Calculated properties

formula	symmetry	case	functional	remark	result	experiment
tetragonal cadmium tin arsenide (110)/cubic indium arsenide (110)	-	-	r²SCAN+rVV10 with HSE06 band edges	not checked against measurements	valence band offset (CdSnAs2 relative to InAs) 0.06 eV; conduction band offset (CdSnAs2 relative to InAs) -0.04 eV	-
CdSe2O5	C2/c	electrons	HSE06 with spin–orbit coupling	-	S at carrier concentration 1e+18 cm⁻³ and T = 300 K -573 μV K⁻¹; S at carrier concentration 1e+19 cm⁻³ and T = 300 K -376 μV K⁻¹; S at carrier concentration 1e+20 cm⁻³ and T = 300 K -185 μV K⁻¹; S at carrier concentration 1e+21 cm⁻³ and T = 300 K -55 μV K⁻¹	-
C4H20B20Te4	No. 2	-	r²SCAN+rVV10	-	stiffness coefficient c44 12.9 GPa; stiffness coefficient c55 9.4 GPa; stiffness coefficient c66 6.8 GPa; stiffness coefficient c14 -2.3 GPa; stiffness coefficient c15 -1.0 GPa; stiffness coefficient c16 1.6 GPa	-
Sr2MgIn8	No. 123	-	r2SCAN	-	In 5s orbital occupancy per atom 1.4; barycentre of the filled part of the In 5s band referenced to the Fermi energy -5.03 eV; In 5p orbital occupancy per atom 2.1; barycentre of the filled part of the In 5p band referenced to the Fermi energy -2.42 eV	-
orthorhombic PbCrO4	-	-	r2SCAN	-	V/N 14.7 Å³ per atom	volume 14.40 Å³/atom (diffraction)
Ge3Te4	R-3m	temperature: 300	Boltzmann equation in r²SCAN+rVV10	without scattering by electrons; metallic, and in good metals electrons carry most of the heat; the lattice part leaves out scattering by electrons, so may be too high	mean κ_lat at room temperature obtained by solving the phonon Boltzmann equation with r2SCAN force constants 1.69 W m-1 K-1; smallest principal value of the lattice thermal conductivity tensor at room temperature from r²SCAN with van der Waals interactions 0.60 W m-1 K-1; ratio of the largest to the smallest principal lattice thermal conductivity at room temperature in r2SCAN with van der Waals interactions 3.68	-
glassy 78SiO2-22Al2O3 (mol%)	-	-	r²SCAN with HSE06's shift	a learned potential made the glass	calculated E_Tauc 6.504 eV; n(633 nm) 1.515	-
cubic TiW(100) [bcc (100)]/orthorhombic ScAlN2(010) [wurtzite (10-10)] interface	-	-	r²SCAN+rVV10	this method failed a lab check: work of separation	work of separation 2.65 J/m²	-
Sc2Co12Si7	No. 174	-	r2SCAN	-	average Bader charge of Sc 1.65 e; average Bader charge of Co -0.44 e; average Bader charge of Si 0.29 e	-
MgHf7O6N6	No. 205	-	r²SCAN, without spin-orbit coupling, averaged at 300 K, over all directions	-	direction-averaged hole mass 1.98 m0	-
MgScO(BO3)	No. 26	-	a hybrid's calculation of manganese's light (HSE06 ΔSCF on r²SCAN+U's structure, scaled to measurement)	-	Mn²⁺ emission energy 1.68 eV	-
Zn2TaMoO6	No. 11	-	r²SCAN+U	-	average spin moment per Mo atom including induced moments 3 μB	-